Calculated properties

* BCl2KMgO3Zn (R3, No. 146): r2SCAN V/N 21.0 Å³ per atom
* C14H9BrN2O2 (P2_1, No. 4): r2SCAN+rVV10 V/N 10.5 Å³ per atom
* In2S3TeZn (P2/m, No. 10): r2SCAN+rVV10 V/N 25.4 Å³ per atom
* KTlMnF6 (P-31c): r2SCAN+U V/N 17.6 Å³ per atom
* Ba2PdPt (P2_1/m, No. 11): r2SCAN V/N 30.0 Å³ per atom
* ordered MgAl1.5Ga0.5O4 (Cm, No. 8): MACE-MPA-0+D3(BJ) (machine-learned potential) V/N 8.8 Å³ per atom
* CuFSrTe (P4/nmm, No. 129), +2.4% [100] uniaxial strain: PBEsol V/N 20.1 Å³ per atom
* AlO3PSe (P1, No. 1): SevenNet-l3i5 (machine-learned potential) V/N 18.9 Å³ per atom
* ordered In0.75Al0.25P0.5Sb0.5 (Amm2, No. 38), -2% [100] uniaxial strain: PET-OMAD-S (machine-learned potential) V/N 28.1 Å³ per atom
* AgAsO3 (C2/m): r2SCAN V/N 12.2 Å³ per atom [lab value: AgAsO3 (Pca21): volume 13.57 Å³/atom (diffraction)]
* Ca4CdSe6Sr (C2/m, No. 12), -3.6% isotropic strain within the (010) plane: r2SCAN+SOC V/N 25.3 Å³ per atom
* Ga5Mg2 (C2/m, No. 12): r2SCAN V/N 18.1 Å³ per atom